Q: What does PBEsol give for SrCo2GeSi (space group I4mm)?
A: The volume is 16.4 Å³ per atom.

Q: What does r2SCAN give for LaAlSnS4 (space group P21)?
A: The formation energy is -1.47 eV per atom.

Q: What does PBE give for huntite-type NdSc3B4O12?
A: The volume is 11.3 Å³ per atom.

Task: estimate the optB86b-vdW result for AuSiP (space group P-6m2, No. 187).
Answer: density 6.98 g/cm³

Q: What does PBEsol give for NaMgAs (space group P4/nmm) (temperature: 300)?
A: The lattice thermal conductivity in its best direction at 300 K by the Boltzmann equation in PBEsol is 2.71 W/(m K), the mean lattice thermal conductivity with one isotope of each element at 300 K by the Boltzmann equation in PBEsol is 2.33 W/(m K), the share of the heat-carrying phonons' scattering that is by four-phonon collisions at 300 K by the Boltzmann equation in PBEsol is 18 %, the free path beyond which half of the heat is carried at 300 K by the Boltzmann equation in PBEsol is 9.6 nm, the lattice thermal conductivity along a at 300 K by the Boltzmann equation in PBEsol is 2.71 W/(m K) and the lattice thermal conductivity along b at 300 K by the Boltzmann equation in PBEsol is 2.71 W/(m K).

Task: estimate the r2SCAN result for Be3Pd2Y (space group Cmmm, No. 65).
Answer: density 6.64 g/cm³, energy above competing phases 13 meV/atom and states at Fermi level 0.38 per eV per atom

Q: What does r2SCAN give for SnGePb6 (space group P-42m) (+1.5% biaxial strain in the (001) plane, other dimensions held)?
A: The density of states within about 0.2 eV of the Fermi level is 0.236 states/eV per atom, the energy relative to the unstrained cell is 3.850 meV/atom and the mean in-plane stress, positive in tension is 1.008 GPa.

Task: estimate the HSE06 result for BaKSb (space group Pnma, No. 62).
Answer: theoretical band gap 1.44 eV

Q: What does r2SCAN give for V7MgO8 (space group C2/m, No. 12)?
A: The theoretical band gap is 1.74 eV.

Q: What does r2SCAN+rVV10 give for CrF2 (space group P21/c)?
A: The magnetic moment is 1.33 μB per atom.

As measured, BiNaF6 (R-3) has a volume of 16.36 Å³/atom (diffraction).
Task: estimate the PBE result for BiNaF6 (space group R-3, No. 148).
Answer: volume 18.9 Å³ per atom

Q: What does PBEsol give for NiCaCl3 (space group Pm-3m, No. 221)?
A: The lowest optical phonon at the zone centre (negative if imaginary) is -117.0 cm⁻¹.

Task: estimate the PBEsol, quasi-harmonic to first order result for AlTiSi (space group Cmcm, No. 63).
Answer: mean linear thermal expansion at 300 K by PBEsol 10.3 10⁻⁶/K, mean linear thermal expansion from 300 to 1000 K by PBEsol 11.5 10⁻⁶/K, mean Grüneisen parameter at 300 K by PBEsol 1.55 and thermal pressure coefficient at 300 K by PBEsol 3.82 MPa/K

Task: estimate the PBE result for V2BO4 (space group Fd-3m, No. 227).
Answer: formation energy -2.17 eV per atom

Q: What does PBEsol with the coupling to phonons give for Li2Au3Sn (space group P-3m1)?
A: The Sommerfeld coefficient γ is 5.88 mJ/(mol K²).

Task: estimate the r2SCAN result for InTlBa2 (space group Fm-3m, No. 225).
Answer: magnetic moment 0.00 μB per atom

Q: What does PBEsol+DMFT at 600 K with a fixed double counting give for MAB phase Mn2AlB2 (space group Cmmm) (double counting: fixed, kelvin: 600)?
A: The magnetic ions' share of the states at the poorer edge of the gap by DMFT, taken as 0 if there is no gap or a wide band sets it is 0.0 % and the mean lasting moment of the Mn atoms by DMFT is 0.8 μB.

Task: estimate the r2SCAN+rVV10 result for Ac2H (space group R3m, No. 160).
Answer: formation energy -0.29 eV per atom

Q: What does r2SCAN, of the electrons alone, at long wavelengths give for Li2KBr3 (space group Cmc21, No. 36)?
A: The refractive index is 1.567 and the birefringence is 0.009.

As measured, CsClO4 (Pnma) has a density of 3.317 g/cm³ (277 K).
Q: What does PBE give for cubic CsClO4?
A: The density is 2.88 g/cm³, the energy above competing phases is 23 meV/atom and the cohesive energy is 3.09 eV/atom.

Task: estimate the r2SCAN+U result for Os2FeO6 (space group C2/m, No. 12).
Answer: density 9.48 g/cm³ and states at Fermi level 0.079 per eV per atom

As measured, InAs (F-43m) has a surface energy of 0.43 J/m² (single crystal, (110) face, indentation).
Q: What does PBE+D3(BJ) give for the rock-salt InAs(001) surface (space group Fm-3m, No. 225) (17.3 Å thin film) (remark: doubtful: it includes the strain energy of another functional's geometry)?
A: The surface energy is 0.60 J/m².

Q: What does r2SCAN+U give for Mn3SiO8 (space group P2, No. 3)?
A: The bulk modulus is 253 GPa.

In experiments on CuI (F-43m), the hole mass is 1.4 m_e (from emission band temperature shift, exciton-electron collision emission).
Task: estimate the r2SCAN+D4, averaged at 300 K result for β-CuI (space group P-3m1, No. 164).
Answer: mean hole mass 2.31 mₑ